First-principles data

In the lab, Cu3SbS4 (I-42m) at ambient pressure shows a volume of 19.49 Å³/atom (diffraction). According to PBEsol, famatinite (Cu3SbS4) (at 4 GPa) has a volume of 18.1 Å3/atom.
At the HSE06 level, stannite-type Cu2ZnGeS4 shows a volume of 18.9 Å3/atom.
Experiment gives RbF (Fm-3m) a volume of 22.43 Å³/atom (diffraction). According to LDA, rock-salt RbF (Fm-3m) has a volume of 20.5 Å3/atom.
According to PBE, AlB2P3 (Imm2) has a volume of 14.4 Å3/atom.
At the r2SCAN level, PbB6 (Pm-3m) shows a volume of 10.7 Å3/atom.
At the r2SCAN+rVV10 level, SrThO3 (#221) shows a volume of 18.6 Å3/atom.
Measurements on BaSnO3 (Pm-3m) at ambient pressure find a volume of 13.87 Å³/atom (diffraction). According to rigid-ion Morse (force field), cubic BaSnO3 (at 10 GPa) has a volume of 13.3 Å3/atom.
Experiment gives KNdPdO3 (C2/m) a volume of 15.45 Å³/atom (294 K, diffraction). At the r2SCAN level, KNdPdO3 (#12) shows a volume of 15.6 Å3/atom.
At the r2SCAN+rVV10 level, Rb2MgSnCl6 (#4) shows a volume of 28.3 Å3/atom.
At the LDA level, Pb2CdSTe2 (#164) shows a volume of 27.6 Å3/atom.
According to r2SCAN+U, Mg3V2O5 (P2) has a volume of 9.6 Å3/atom.
According to r2SCAN+rVV10, Ga2HfCl6 (#225) has a volume of 25.7 Å3/atom.
At the r2SCAN level, K3GeO3(NH2) (#2) shows a volume of 14.8 Å3/atom.
According to EAM (force field), TiNi2Al (#225) has a volume of 13.9 Å3/atom.
According to r2SCAN, RbCuF4 (#127) has a volume of 14.4 Å3/atom.
According to r2SCAN, ZrVO3(AsO4) (R3) has a volume of 18.2 Å3/atom.
According to r2SCAN, RbNi2N (#227) has a volume of 18.2 Å3/atom.
At the HSE06 level, LiNiO2 (#14) shows a volume of 8.2 Å3/atom.
According to r2SCAN+U, LiNbVF6 (#102) has a volume of 12.2 Å3/atom.
At the r2SCAN level, epsilon-FeSi (P213) shows a volume of 10.9 Å3/atom.
According to PET-OMAD-S (machine-learned potential), In3P2As (#119) has a volume of 26.3 Å3/atom.
Experimentally, LiSi (I41/a) has a volume of 15.70 Å³/atom (293 K, diffraction). According to r2SCAN, LiSi (#88) has a volume of 15.6 Å3/atom.
According to PBEsol, SrYS2 (#166) has a volume of 22.9 Å3/atom.
When unstrained SiO2 (P3221) is measured, the volume is 12.56 Å³/atom (diffraction). According to non-SCC DFTB (tight binding), quartz (SiO2) (#152) ((0001) in-plane biaxial strain of +2.4%) has a volume of 12.9 Å3/atom.